{"formula": "Ti3Ru", "sg": "Immm", "case": "-1% biaxial strain in the (001) plane", "xc": "r2SCAN", "volume [Å³ per atom]": 15}
{"formula": "BiSm2Tl3Se6", "sg": "C2/m", "xc": "r2SCAN+rVV10", "volume [Å³ per atom]": 30}
{"formula": "NaLiInSbS4", "sg": "P2/m", "xc": "PET-OMAD-S (machine-learned potential)", "volume [Å³ per atom]": 20}
{"formula": "TiSc2CaP4", "sg": "P2/m", "xc": "PBEsol", "volume [Å³ per atom]": 18}
{"formula": "SnZrO3", "sg": "R-3", "xc": "r2SCAN+rVV10", "volume [Å³ per atom]": 17}
{"formula": "Pt2FeTa", "sg": "I4/mmm", "xc": "r2SCAN", "volume [Å³ per atom]": 15}
{"formula": "C10H10Br4", "sg": "P21/c", "case": "under 4 GPa", "xc": "rVV10", "volume [Å³ per atom]": 11, "lab value": "C10H10Br4 (P21/c) at ambient pressure: volume = 12.87 Å³/atom (298 K, diffraction)"}
{"formula": "HfZrPd4In2", "sg": "P-6m2", "xc": "r2SCAN", "volume [Å³ per atom]": 18}
{"formula": "H2HgF4", "sg": "C2/m", "case": "at 3 GPa", "xc": "optB88-vdW", "volume [Å³ per atom]": 11}
{"formula": "Ga2ZnRh4Mg", "sg": "P4/mmm", "case": "P4/mmm ordering, 100% unlike pairs", "xc": "PET-OMat-S (machine-learned potential)", "volume [Å³ per atom]": 14}
{"formula": "TiW2Nb2C5", "sg": "P3m1", "xc": "OFR2", "volume [Å³ per atom]": 11}
{"formula": "RbSc2Zr6Ta2O2N9", "sg": "P-3m1", "xc": "r2SCAN", "volume [Å³ per atom]": 12}